Compound, Symmetry, Case, Method, Remark, Result, expt.
VN, P-6m2, at the lattice parameters of TaN, PET-OMAD-S (machine-learned potential), -, stiffness matrix element C44 87.99 GPa; Poisson's ratio (Voigt–Reuss–Hill average) 0.114; polycrystalline P-wave velocity 7.358 km/s; transverse sound velocity v_t of the polycrystalline aggregate 4.855 km/s; Debye temperature from elastic constants 719.5 K, "VN (Fm-3m): Poisson's ratio = 0.256 (film, VRH average of measured elastic constants); unstrained VN (NaCl type, Fm-3m): Debye temperature = 527 K (298 K, diffraction, X-ray Debye-Waller factors)"
ordered In0.5Ga0.25Al0.25N, P-42m, -, PET-OMAD-S (machine-learned potential), -, "stiffness matrix element C44 103.3 GPa; Poisson's ratio (Voigt–Reuss–Hill average) 0.293; theoretical Vickers hardness (H_v, empirical model) 11.43 GPa; polycrystalline P-wave velocity 6.527 km/s; transverse sound velocity v_t of the polycrystalline aggregate 3.529 km/s; Debye temperature from elastic constants 497.9 K", -
tetragonal MgH2, -, -, PBEsol, -, stiffness matrix element C44 36.66 GPa; max. Γ phonon freq. (computed cell) 1485 cm-1; Poisson's ratio (Voigt–Reuss–Hill average) 0.240; polycrystalline P-wave velocity 8.114 km/s; transverse sound velocity v_t of the polycrystalline aggregate 4.745 km/s; Debye temperature from elastic constants 727.0 K, -
Li2CuGe, F-43m, -, LDA, -, stiffness matrix element C44 81.64 GPa; Poisson's ratio (Voigt–Reuss–Hill average) 0.218; polycrystalline P-wave velocity 5.340 km/s; transverse sound velocity v_t of the polycrystalline aggregate 3.206 km/s; Debye temperature from elastic constants 456.1 K, -
GaAl2P2As, I-4m2, -, PET-MAD-S 1.6 (machine-learned potential), -, "stiffness matrix element C44 59.12 GPa; Poisson's ratio (Voigt–Reuss–Hill average) 0.246; theoretical Vickers hardness (H_v, empirical model) 6.865 GPa; polycrystalline P-wave velocity 6.299 km/s; transverse sound velocity v_t of the polycrystalline aggregate 3.656 km/s; Debye temperature from elastic constants 436.4 K", -
wurtzite HgTe, -, at the lattice parameters of CdTe, PBEsol, -, stiffness matrix element C44 11.36 GPa; Poisson's ratio (Voigt–Reuss–Hill average) 0.362; polycrystalline P-wave velocity 2.790 km/s; transverse sound velocity v_t of the polycrystalline aggregate 1.298 km/s; Debye temperature from elastic constants 134.0 K, "unstrained HgTe (F-43m): Poisson's ratio = 0.344 (isotropic average of measured elastic constants), longitudinal speed of sound = 2.76 km/s (298 K), Debye temperature = 147.5 K (calorimetric, limit T to 0 K)"
NiAs-type PtSn, -, external pressure of 6 GPa, PET-OMAD-S (machine-learned potential), -, stiffness matrix element C44 72.29 GPa; Poisson's ratio (Voigt–Reuss–Hill average) 0.367; polycrystalline P-wave velocity 4.152 km/s; transverse sound velocity v_t of the polycrystalline aggregate 1.900 km/s; Debye temperature from elastic constants 238.1 K, -
YTlTe2, R-3m, -, PET-OMAD-S (machine-learned potential), -, stiffness matrix element C44 27.90 GPa; Poisson's ratio (Voigt–Reuss–Hill average) 0.260; polycrystalline P-wave velocity 3.002 km/s; transverse sound velocity v_t of the polycrystalline aggregate 1.710 km/s; Debye temperature from elastic constants 176.6 K, -
antifluorite Na2Te, -, external pressure of 2 GPa, PBEsol, -, stiffness matrix element C44 12.90 GPa; Poisson's ratio (Voigt–Reuss–Hill average) 0.317; polycrystalline P-wave velocity 3.669 km/s; transverse sound velocity v_t of the polycrystalline aggregate 1.899 km/s; Debye temperature from elastic constants 205.3 K, -
B2NP, P3m1, -, PBEsol, -, "stiffness matrix element C44 167.4 GPa; Poisson's ratio (Voigt–Reuss–Hill average) 0.166; theoretical Vickers hardness (H_v, empirical model) 29.11 GPa; polycrystalline P-wave velocity 12.30 km/s; transverse sound velocity v_t of the polycrystalline aggregate 7.785 km/s; Debye temperature from elastic constants 1240 K", -
YAl2Si2, P-3m1, -, PET-OMAD-S (machine-learned potential), -, stiffness matrix element C44 53.18 GPa; Poisson's ratio (Voigt–Reuss–Hill average) 0.298; polycrystalline P-wave velocity 6.220 km/s; transverse sound velocity v_t of the polycrystalline aggregate 3.335 km/s; Debye temperature from elastic constants 411.3 K, "Debye temperature = 390 K (CaAl2Si2 type, polycrystal, calorimetric, trace of Al impurity, relaxation calorimetry)"
MoSiC2, R3m, -, PET-OMAD-S (machine-learned potential), -, stiffness matrix element C44 64.45 GPa; Poisson's ratio (Voigt–Reuss–Hill average) 0.328; polycrystalline P-wave velocity 7.785 km/s; transverse sound velocity v_t of the polycrystalline aggregate 3.937 km/s; Debye temperature from elastic constants 583.3 K, -
Ga3Ni2, P-3m1, -, PET-OMAD-S (machine-learned potential), -, stiffness matrix element C44 58.48 GPa; Poisson's ratio (Voigt–Reuss–Hill average) 0.290; polycrystalline P-wave velocity 5.143 km/s; transverse sound velocity v_t of the polycrystalline aggregate 2.796 km/s; Debye temperature from elastic constants 389.8 K, -
stishovite (SiO2), P42/mnm, -, PBEsol, -, stiffness matrix element C44 240.5 GPa; max. Γ phonon freq. (computed cell) 926.0 cm-1; Poisson's ratio (Voigt–Reuss–Hill average) 0.210; polycrystalline P-wave velocity 11.67 km/s; transverse sound velocity v_t of the polycrystalline aggregate 7.070 km/s; Debye temperature from elastic constants 1170 K, "C44 = 252 GPa (stishovite (rutile structure), 298 K), Poisson's ratio = 0.217 (stishovite), longitudinal speed of sound = 11.78 km/s (polycrystal, ultrasonic), transverse speed of sound = 7.16 km/s (stishovite, 300 K), Debye temperature = 1217 K (stishovite, from elastic constants, from room-temperature mean sound velocity)"
fcc Ag, -, -, rev-vdW-DF2, -, stiffness matrix element C44 45.08 GPa; Poisson's ratio (Voigt–Reuss–Hill average) 0.363; polycrystalline P-wave velocity 3.680 km/s; transverse sound velocity v_t of the polycrystalline aggregate 1.707 km/s; Debye temperature from elastic constants 219.5 K, "C44 = 45.4 GPa (fcc, single crystal, 298 K, adiabatic), Poisson's ratio = 0.38 (bulk), longitudinal speed of sound = 3.65 km/s (polycrystal, 295 K), transverse speed of sound = 1.61 km/s (isotropic), Debye temperature = 225 K (fcc, bulk value)"
Heusler LuPd2In, -, -, PBEsol, -, stiffness matrix element C44 59.05 GPa; Poisson's ratio (Voigt–Reuss–Hill average) 0.357; polycrystalline P-wave velocity 3.967 km/s; transverse sound velocity v_t of the polycrystalline aggregate 1.870 km/s; Debye temperature from elastic constants 238.6 K, -
O3-NaRhO2, -, -, PET-OMAD-S (machine-learned potential), -, stiffness matrix element C44 59.69 GPa; Poisson's ratio (Voigt–Reuss–Hill average) 0.269; polycrystalline P-wave velocity 5.928 km/s; transverse sound velocity v_t of the polycrystalline aggregate 3.330 km/s; Debye temperature from elastic constants 500.0 K, -
Zr2RuB, P63/mmc, -, PET-MAD-S 1.6 (machine-learned potential), -, stiffness matrix element C44 70.56 GPa; Poisson's ratio (Voigt–Reuss–Hill average) 0.307; polycrystalline P-wave velocity 5.478 km/s; transverse sound velocity v_t of the polycrystalline aggregate 2.890 km/s; Debye temperature from elastic constants 377.3 K, -
HfVMoC2, R3m, -, PET-OMat-S (machine-learned potential), -, stiffness matrix element C44 96.39 GPa; Poisson's ratio (Voigt–Reuss–Hill average) 0.275; polycrystalline P-wave velocity 6.251 km/s; transverse sound velocity v_t of the polycrystalline aggregate 3.480 km/s; Debye temperature from elastic constants 502.6 K, -
face-centered cubic Re, -, -, rVV10, doubtful, stiffness matrix element C44 215.1 GPa, -
K, Im-3m, -, PBEsol, -, stiffness matrix element C44 2.91 GPa; Poisson's ratio (Voigt–Reuss–Hill average) 0.344, "C44 = 1.88 GPa (cubic, single crystal, 295 K), Poisson's ratio = 0.35 (bcc)"
HgZn2S2Te, P3m1, -, Stillinger-Weber (force field), -, stiffness matrix element C44 25.88 GPa; Poisson's ratio (Voigt–Reuss–Hill average) 0.333; polycrystalline P-wave velocity 4.654 km/s; transverse sound velocity v_t of the polycrystalline aggregate 2.328 km/s; Debye temperature from elastic constants 267.6 K, -
K4ZnAs2, R-3m, -, PBEsol, -, stiffness matrix element C44 4.36 GPa; max. Γ phonon freq. (computed cell) 324.0 cm-1; Poisson's ratio (Voigt–Reuss–Hill average) 0.294; polycrystalline P-wave velocity 3.306 km/s; transverse sound velocity v_t of the polycrystalline aggregate 1.787 km/s; Debye temperature from elastic constants 180.4 K, -
ordered Ga0.5Al0.5Sb, I-42d, -, PET-OMAD-S (machine-learned potential), -, "stiffness matrix element C44 36.61 GPa; Poisson's ratio (Voigt–Reuss–Hill average) 0.256; theoretical Vickers hardness (H_v, empirical model) 4.243 GPa; polycrystalline P-wave velocity 4.183 km/s; transverse sound velocity v_t of the polycrystalline aggregate 2.395 km/s; Debye temperature from elastic constants 258.3 K", "Ga0.5Al0.5Sb (alloy, F-43m): Knoop hardness = 335 kgf/mm² (polycrystal)"